First-principles data

At the r²SCAN level, YMg3N3 (P63/mmc) shows a volumetric mass density of 3.68 g/cm3 and a cohesion energy of 4.54 eV atom⁻¹.
At the r²SCAN+rVV10 level, a neutral vacant Cd site in monoclinic Zn2Cd5Hg2Te3Se6 (C2) (Cd-rich) shows a ΔEf of 2.29 eV.
According to r²SCAN, monoclinic ordered Ba0.25Sr0.75InAs0.5P0.5 (Cm) (2 + 2 superlattice) has an enthalpy of formation of -0.88 eV atom⁻¹.
According to r²SCAN, CsCl-type ZnLa (Pm-3m) has a volumetric mass density of 6.42 g/cm3, a decomposition energy (negative if stable) of -10 meV per atom, a cohesion energy of 3.03 eV atom⁻¹ and an electronic DOS g(EF) of 0.98 per eV per atom.
At the r²SCAN level, tetragonal Ir3RuLa2Ge4 (P-4m2) shows an unscreened plasma energy of the conduction electrons of 3.72 eV, a minimum unscreened plasma energy over polarizations of 1.72 eV, a lowest plasmon frequency of 16.22 eV, a solar absorptance of an opaque sample of 45 %, a light transmittance τv of a 10 nm layer of 26 % and a hyperbolic bandwidth of 0.08 eV.
At the r²SCAN level, orthorhombic MoV6Nb (Amm2) shows an elastic constant C44 of 32.3 GPa, an elastic constant C55 of 37.6 GPa and an elastic constant C66 of 71.3 GPa.
According to r²SCAN+rVV10, melt-quenched amorphous InZnOx (In:Zn = 68:32) (remark: a learned potential made the glass; this method failed its lab check; its conductivities tend to be low) has a thermal conductivity (Allen-Feldman, 600 K) of 0.908 W/m·K.
According to r²SCAN, a neutral vacant La site in pyrochlore Hf2La2O7 (La-rich) has an unrelaxed E_form of 15.63 eV and a variation of the total magnetic moment of 1 μ_B.
According to DFT-LDA, monoclinic Zr3Te4Se2 (Cm) has a volume per atom of 27.2 Å3/atom.
According to r²SCAN, In2SbBi (P-4m2) has a lowest optical-branch frequency at the BZ center (negative for an imaginary mode) of 31.15 cm⁻¹ and a κph(300 K) perpendicular to the c axis of 6.713 W/m·K.
At the r²SCAN+U level, monoclinic ordered In0.5Ga0.5VO3 (P2/c) shows a total magnetic moment per atom of 0.00 μB per atom.
According to r²SCAN, orthorhombic HfMnMgS4 (Imma) has a spacing between the uppermost valence band and the next one of like spin of 0.00 eV.
At the r²SCAN+rVV10 level, Fm-3m Al(100) on Pm-3n Cr3Si(100) shows an ideal work of separation of 3.46 J m-2, a shortest film–substrate distance of 2.44 Å and a contact potential difference Φ(film) − Φ(substrate) of 0.363 eV.
At the r²SCAN level, monoclinic Nb3N2 (C2/c) shows an enthalpy of formation of -1.10 eV atom⁻¹.
Experiment gives VCl3 (R-3) a band gap of 2.08 eV (film, 1 layer, 4.3 K, scanning tunnelling spectroscopy). At the HSE06+D3(BJ) level, monoclinic VCl3 (C2/c) (at 2 GPa) shows a calculated Eg of 2.46 eV.
At the r²SCAN level, tetragonal YGdSe2F2 (P4mm) shows an EFG Vzz (Gd) of 6.31 ×10²¹ V/m², a Gd quadrupolar asymmetry parameter ηQ of 0.00, an absolute value of eQV_zz/h at the gadolinium nucleus of 194 MHz, a maximum gadolinium nuclear quadrupole resonance (NQR) frequency of 96.9 MHz, an EFG Vzz (Y) of 3.64 ×10²¹ V/m² and an Y quadrupolar asymmetry parameter ηQ of 0.00.
At the r²SCAN level, orthorhombic Al5Ru6Nb (Immm) shows a Nb 4d projected DOS at the Fermi level (states/eV per Nb atom) of 0.26, a Ru 4d projected DOS at the Fermi level (states/eV per Ru atom) of 1.06 and an Al 3p projected DOS at the Fermi level (states/eV per Al atom) of 0.15.
According to GGA-PBEsol, tetragonal PdNb2 (I4/mcm) (-0.8% biaxial strain in the (001) plane) has a lowest optical-branch frequency at the BZ center (negative for an imaginary mode) of 85.33 cm⁻¹.
At the r²SCAN level, orthorhombic CdNiMgLa (Cmc21) shows an EFG Vzz (La) of -5.79 ×10²¹ V/m², a La quadrupolar asymmetry parameter ηQ of 0.50, an absolute value of eQV_zz/h at the lanthanum nucleus of 28.9 MHz, a maximum lanthanum nuclear quadrupole resonance (NQR) frequency of 6.03 MHz, an EFG Vzz (Mg) of 0.59 ×10²¹ V/m² and a Mg quadrupolar asymmetry parameter ηQ of 0.26.
At the r²SCAN level, triclinic Bi8La10O27 (P1) shows a bulk modulus B0 of 62 GPa.
At the r²SCAN+rVV10 level, the cubic LaMg2 (111)/trigonal Ta2C (0001) interface shows an ideal work of separation of 3.06 J m-2, a shortest film–substrate distance of 2.96 Å and a contact potential difference Φ(film) − Φ(substrate) of -1.21 eV.
According to r²SCAN+U, orthorhombic CoMgSiO4 (Pnma) (at 600 K) has a κL along a in a single 100 nm grain of 2.2 W/m·K, an intragranular κ_lat along the b axis (grain size 100 nm) of 3.8 W/m·K and a c-axis lattice thermal conductivity of a single 100 nm grain of 4.1 W/m·K.
According to r²SCAN, Ru-99 Mossbauer data on cubic RuZnBa2O6 (Fm-3m) has a δ(Ru) relative to metallic Ru of 0.23 mm/s and a quadrupole coupling eQV_zz at the Ru site of 0.00 mm/s.
In the lab, CrTe1.6 (alloy, C2/m) shows a saturation moment per atom of 0.9231 μB (saturation magnetization). At the r²SCAN level, trigonal Cr5Te8 (P-3m1) shows a total magnetic moment per atom of 1.11 μB per atom.